{"compound": "Cd2PdCuP2", "space_group": "P-6m2", "method": "hybrid DFT (HSE06)", "lowest zone-center optical phonon frequency (negative if imaginary) [1/cm]": -62.13}
{"compound": "V3O2F5", "space_group": "Immm", "system": "at 300 K", "method": "r2SCAN+U", "median group velocity v_g of the heat carriers in the direction of maximum thermal conductivity [km/s]": 2.8, "median relaxation time of heat-carrying phonons along the highest-κ direction [ps]": 27}
{"compound": "Na2Cu(CO3)2·3H2O", "space_group": "P21/c, monoclinic", "method": "r2SCAN+U+rVV10", "ΔE_f [eV atom⁻¹]": -1.40}
{"compound": "CsO8PrS2", "space_group": "Pnna, orthorhombic", "method": "DFT (r2SCAN)", "electron occupation of the 5p subshell per cesium atom": 6.0, "cesium 5p band centre (filled states only, valence band top at zero) [eV]": -5.06, "electron occupation of the 5d subshell per praseodymium atom": 1.1, "praseodymium 5d band centre (filled states only, valence band top at zero) [eV]": -3.58, "electron occupation of the 3p subshell per sulfur atom": 1.2, "sulfur 3p band centre (filled states only, valence band top at zero) [eV]": -5.88}
{"compound": "Ni2RuTi", "space_group": "P4/mmm, tetragonal", "method": "DFT (r2SCAN)", "D(E_F) [per eV per atom]": 0.66}
{"compound": "C2P2Ti3V", "space_group": "P3m1, trigonal", "method": "DFT-PBEsol", "lowest zone-center optical phonon frequency (negative if imaginary) [1/cm]": 163.1, "phonon resistivity ρ_ph perpendicular to c at T = 300 K [μΩ cm]": 61.43, "300 K lattice-scattering resistivity along c [μΩ cm]": 42.83, "electron-phonon mass enhancement parameter λ": 0.575, "electron MFP at 300 K [nm]": 3.551}
{"compound": "CaO2", "space_group": "Immm, orthorhombic", "system": "mobile electrons", "method": "HSE06+SOC", "maximum power factor per unit relaxation time (PF/τ) at 300 K [×10¹⁰ W/(m K² s)]": 14, "maximum power factor per unit relaxation time (PF/τ) at 600 K [×10¹⁰ W/(m K² s)]": 45, "maximum power factor per unit relaxation time (PF/τ) at 900 K [×10¹⁰ W/(m K² s)]": 77}
{"compound": "CsCl-type AlRh", "system": "under biaxial strain of -1.5% in the (001) plane", "method": "PBEsol+DMFT", "calculated band gap [eV]": 0.00}
{"compound": "AsNiP2Si", "space_group": "Cm, monoclinic", "method": "DFT (r2SCAN)", "real part of the dielectric function at 633 nm": 13, "ε_2 at 633 nm": 13}
{"compound": "Rh6Y5Zn", "space_group": "Immm, orthorhombic", "method": "DFT (r2SCAN)", "ρλ along the worst axis [×10⁻¹⁶ Ω m²]": 28.9}
{"compound": "(10-10) ferroelectric LiO3Ta surface", "space_group": "R3c, rhombohedral", "system": "O-terminated, with LiTaO beneath, from the bulk band edges", "method": "DFT (r2SCAN)", "conduction band minimum below the vacuum level [eV]": 3.68}
{"compound": "(13-1) RuSi24Ta11 surface", "space_group": "C2, monoclinic", "method": "DFT (r2SCAN)", "surface energy [J/m²]": 2.19}
{"compound": "Al7Cd6GaPt2Sr4", "space_group": "I-42m, tetragonal", "method": "MS1", "remark": "doubtful: it includes the strain energy of another functional's geometry", "energy relative to the composition-weighted average of Sr2PtCd3Ga4 and Sr2PtCd3Al4 in their P-4m2 forms [meV per atom]": -1.746}
{"compound": "Ge2Mg3S6Sn", "space_group": "P-3m1, trigonal", "method": "HSE06+D3", "average volume per atom [A^3/atom]": 18.6}
{"compound": "Ca2La2Ag2Se3S3", "space_group": "Pmn21", "method": "DFT (r2SCAN)", "mass per unit volume [g/cm^3]": 5.29, "energy relative to competing phases [meV per atom]": 45, "cohesive energy [eV atom⁻¹]": 4.67}
{"compound": "Ga9Pt2Sc3", "space_group": "Immm, orthorhombic", "method": "DFT (r2SCAN)", "avg. Bader vol. (Sc) [Å³]": 12.1, "avg. Bader vol. (Pt) [Å³]": 22.9, "avg. Bader vol. (Ga) [Å³]": 17.3}
{"compound": "In7Te", "space_group": "Fm-3m, cubic", "method": "DFT (r2SCAN)", "L* value": 90, "a* value": 0.00, "CIELAB b*": -1, "CIELAB chroma C*": 1}
{"compound": "Fe3Ge2MnNi2", "space_group": "Fmmm, orthorhombic", "method": "DFT (LDA)", "magnetization M [μB/atom]": 1.10}
{"compound": "(10-10) Br6Cs2MnSr surface", "space_group": "P-3m1, trigonal", "system": "6.7 Å thick layer", "method": "DFT (r2SCAN)", "surface energy [J/m²]": 0.09}
{"compound": "ZrWGe", "space_group": "P-62m", "system": "on the lattice of TiWGe", "method": "DFT (r2SCAN)", "phonon resistivity ρ_ph perpendicular to c at T = 300 K [μΩ cm]": 199.8, "300 K lattice-scattering resistivity along c [μΩ cm]": 43.53, "electron-phonon mass enhancement parameter λ": 0.937, "electron MFP at 300 K [nm]": 1.657}
{"compound": "AgK3Np2S6", "space_group": "C2/m, monoclinic", "method": "r2SCAN+rVV10", "ΔE_hull [meV per atom]": 29, "cohesive energy [eV atom⁻¹]": 4.42, "mass per unit volume [g/cm^3]": 4.84}
{"compound": "Al12W", "space_group": "Im-3, cubic", "system": "Ge incorporated on the W sublattice, 1/4 substitution", "method": "DFT (r2SCAN)", "DOS near E_F (about ±0.4 eV) [states/eV per atom]": 0.302}
{"compound": "MoNi", "space_group": "P21/m, monoclinic", "method": "DFT (r2SCAN)", "Ni NQCC (absolute value) [MHz]": 2.42, "position of the highest-frequency peak in the nickel NQR spectrum [MHz]": 1.38}
{"compound": "PbxGe1−xSe (x = 0.622)", "space_group": "Fm-3m, cubic", "system": "configurationally random alloy", "method": "r2SCAN+rVV10", "remark": "The cell didn't keep the structure that is given, since the atoms of one kind of site moved 0.12 Å together, so its values are those of a distorted form", "ΔE_f [eV atom⁻¹]": -0.46}
{"compound": "AsNi8", "space_group": "I4/mmm, tetragonal", "method": "DFT (r2SCAN)", "real part of the dielectric function at 633 nm": -12, "ε_2 at 633 nm": 22}
{"compound": "Ag2ZnSnS4", "space_group": "I-42m", "system": "interstitial H", "method": "r2SCAN with HSE06 band edges", "(-1/+1) thermodynamic transition level above the valence band edge [eV]": 1.10, "(-1/+1) thermodynamic transition level below the conduction band edge [eV]": 0.24}
{"compound": "LaSb", "space_group": "P4/mmm, tetragonal", "experimental value": "LaSb (Fm-3m): formation enthalpy = -261.1 kJ/mol, or -1.353 eV/atom (300 K, direct-reaction isoperibol calorimetry)", "method": "optB86b-vdW", "ΔE_f [eV atom⁻¹]": -1.10}
{"compound": "CuGa5Ni6", "space_group": "Cmmm, orthorhombic", "method": "DFT (r2SCAN)", "average volume per atom [A^3/atom]": 11.7}
{"compound": "chalcopyrite InAlAs2", "space_group": "I-42d", "system": "As vacancy, in the growth that favours it most", "method": "r2SCAN+rVV10 with HSE06 band edges", "remark": "further charges may be stable", "charge-state +3 formation energy (E_F at the VB maximum) [eV]": 1.81, "charge-state +2 formation energy (E_F at the VB maximum) [eV]": 1.93, "charge-state +1 formation energy (E_F at the VB maximum) [eV]": 1.67, "charge-state 0 formation energy (E_F at the VB maximum) [eV]": 2.83, "charge-state -1 formation energy (E_F at the VB maximum) [eV]": 3.98, "charge-state -2 formation energy (E_F at the VB maximum) [eV]": 5.68}
{"compound": "ClGd3O4", "space_group": "Cmcm, orthorhombic", "method": "r2SCAN shifted to the HSE06 gap", "static index of refraction (electronic only)": 1.92, "electronic dielectric constant": 3.67, "refractive index at 589 nm": 1.95, "long-wavelength birefringence": 0.013, "optical anisotropy Δn (589 nm)": 0.015, "Abbe number": 42}
{"compound": "C14H12N4O3", "space_group": "P-1, triclinic", "method": "r2SCAN+rVV10 shifted to the HSE06 gap", "principal refractive index at 589 nm (29° from b)": 1.58, "n (λ = 589 nm, E at 18° to a)": 1.88, "principal refractive index at 589 nm (axis inclined 33° to c)": 2.09}
{"compound": "Ge3S2Se2Sn3Te2", "space_group": "Pmm2, orthorhombic", "system": "periodic 1/1 multilayer", "method": "DFT (r2SCAN)", "average volume per atom [A^3/atom]": 26.6}